Computed values

Task: estimate the r²SCAN+rVV10 result for a film of Pnma BaCO3(001) on Fm-3m ZrO2(111).
Answer: work of separation 0.374 J/m², shortest distance across 2.70 Å and interface dipole -0.692 eV

Task: estimate the r²SCAN+rVV10 result for NdNiGe3 (No. 65) (remark: 4f levels left out).
Answer: theoretical band gap 0.00 eV

Task: estimate the DFT (r2SCAN) result for MgSc2CSb (P4/mmm).
Answer: lowest optical phonon at the zone centre (negative if imaginary) 130.0 cm⁻¹, resistivity from phonons at 300 K (in the basal plane) 36.63 μΩ cm, resistivity from phonons at 300 K (along c) 37.26 μΩ cm, electron-phonon coupling constant λ 0.332 and electrons' mean free path at 300 K 5.799 nm

Q: What does r²SCAN with HSE06 band edges give for H in an interstitial position (H_i) in BaZr2F10 (No. 15) (growth conditions most conducive to defect formation)?
A: The formation energy with Fermi level at valence band top (charge +1) is -3.81 eV and the formation energy with Fermi level at valence band top (charge -1) is 8.19 eV.

Q: What does DFT (r2SCAN) give for the interface between WSi2 and H-terminated diamond(001)?
A: The interface energy is 2.85 J/m².

Task: estimate the DFT (r2SCAN) result for PdGa4Al (No. 140).
Answer: width of hyperbolic range 0.00 eV and mean interband ε2 from 800 to 2500 nm 56

Q: What does DFT (r2SCAN) give for LaScIn2 (P4/mmm)?
A: The plasma frequency is 3.53 eV, the rms Fermi velocity is 4.65 ×10⁵ m/s, the resistivity times mean free path is 20.6 ×10⁻¹⁶ Ω m², the lowest plasma frequency is 2.93 eV, the highest plasma frequency is 3.80 eV and the resistivity times mean free path along best axis is 17.8 ×10⁻¹⁶ Ω m².

Task: estimate the HSE06 + spin-orbit coupling result for hole-type charge carriers in silver orthothiophosphate (No. 31).
Answer: highest power factor over relaxation time (300 K) 5.0 ×10¹⁰ W/(m K² s), highest power factor over relaxation time (600 K) 13 ×10¹⁰ W/(m K² s) and highest power factor over relaxation time (900 K) 19 ×10¹⁰ W/(m K² s)

Task: estimate the HSE06 + spin-orbit coupling result for hole-type charge carriers in LaCuMgSe3 (No. 11).
Answer: Seebeck coefficient at 600 K (doping 1e+18 per cm³) 628 μV/K, Seebeck coefficient at 600 K (doping 1e+19 per cm³) 430 μV/K, Seebeck coefficient at 600 K (doping 1e+20 per cm³) 237 μV/K and Seebeck coefficient at 600 K (doping 1e+21 per cm³) 70 μV/K

Q: What does r²SCAN+rVV10 give for C2H5LiO2 (No. 61)?
A: The theoretical least direct gap is 5.61 eV.

Task: estimate the DFT (r2SCAN) result for a neutral Ir-site vacancy (V_Ir) in BaIr2O6 (No. 162) (Ir-rich limit).
Answer: defect formation energy 3.82 eV

As measured, SiO2 (amorphous) has a mean surface energy of 0.27 J/m² (surface enthalpy).
Task: estimate the DFT (r2SCAN) result for the (001) surface of α-cristobalite SiO2 (P41212) (ending in O over Si).
Answer: surface energy 2.26 J/m²

Task: estimate the r²SCAN+rVV10 result for Cs2Be2AsP (No. 8).
Answer: hole mass (along b) 0.16 m_e and hole mass (at 11° from the normal to the ab plane) 19 m_e

As measured, B3O3F3 (phase not stated) has a formation enthalpy of -2454 kJ/mol (298.15 K, solution calorimetry).
Task: estimate the DFT (r2SCAN) result for boron fluoride oxide (No. 62).
Answer: energy of formation -2.75 eV per atom

When HfO2 (monoclinic, P21/c) at ambient pressure is measured, the thermal conductivity is 1.14 W/(m K). When HfO2 (phase not stated) at ambient pressure is measured, the thermal conductivity is 1.14 W/(m K) (298 to 698 K) and the thermal conductivity is 1.67 W/(m K) (311 K).
Q: What does DFT (PBEsol) give for tetragonal hafnium(IV) oxide (at p = 2.5 GPa)?
A: The mean lattice thermal conductivity at 300 K is 5.513 W/(m K), the lattice thermal conductivity across the c axis at 300 K is 5.984 W/(m K), the lattice thermal conductivity along the c axis at 300 K is 4.573 W/(m K) and the mean lattice thermal conductivity at 300 K with a single isotope of each element is 5.519 W/(m K).

Q: What does DFT (PBEsol) give for La2Ni2O3N (No. 69)?
A: The net moment is 0.06 μB per atom.

Task: estimate the DFT (r2SCAN) result for BeAlGaTe3Se (No. 1).
Answer: volume 27.4 Å³ per atom

Task: estimate the DFT (r2SCAN) result for Pd5Au2Zn (No. 139).
Answer: absorption of a small sphere in water (400 to 700 nm) 21 μm²/μm³ and absorption of a small sphere in water (700 to 1350 nm) 4.0 μm²/μm³

Task: estimate the DFT (r2SCAN) result for the Rb4Mg3H10(0 0 1) surface (No. 64) (top layer half a layer of H, then Mg, from the bulk band edges).
Answer: surface electron affinity 1.16 eV

Q: What does DFT (r2SCAN) give for La2GeSi3 (No. 44)?
A: The plasma frequency is 4.78 eV, the rms Fermi velocity is 6.49 ×10⁵ m/s, the resistivity times mean free path is 15.0 ×10⁻¹⁶ Ω m², the lowest plasma frequency is 4.60 eV, the highest plasma frequency is 4.89 eV and the resistivity times mean free path along best axis is 14.3 ×10⁻¹⁶ Ω m².

Q: What does r²SCAN+rVV10 with HSE06 band edges give for interstitial H in CsTmS2 (R-3m) (in the growth that favours it most)?
A: The formation energy with Fermi level at valence band top (charge +1) is 0.09 eV and the formation energy with Fermi level at valence band top (charge -1) is 4.07 eV.

Q: What does DFT (r2SCAN) give for the (0001) surface of Ti5Sn3 (P63/mcm) (ending in 2 Ti over Ti3Sn3)?
A: The work function is 2.90 eV.

Task: estimate the DFT (r2SCAN) result for Ac2O3 (P-3m1) (temperature: 300).
Answer: lattice thermal conductivity in its best direction at 300 K by the Boltzmann equation in r2SCAN 3.93 W/(m K), mean lattice thermal conductivity with one isotope of each element at 300 K by the Boltzmann equation in r2SCAN 3.80 W/(m K), share of the heat-carrying phonons' scattering that is by four-phonon collisions at 300 K by the Boltzmann equation in r2SCAN 16.0 %, free path beyond which half of the heat is carried at 300 K by the Boltzmann equation in r2SCAN 14.4 nm, lattice thermal conductivity along a at 300 K by the Boltzmann equation in r2SCAN 3.93 W/(m K) and lattice thermal conductivity along b at 300 K by the Boltzmann equation in r2SCAN 3.93 W/(m K)

Experiment gives ZrSi (Cmcm) a volume of 17.49 Å³/atom (diffraction).
Q: What does DFT (r2SCAN) give for zirconium monosilicide (No. 65)?
A: The volume is 18.3 Å³ per atom.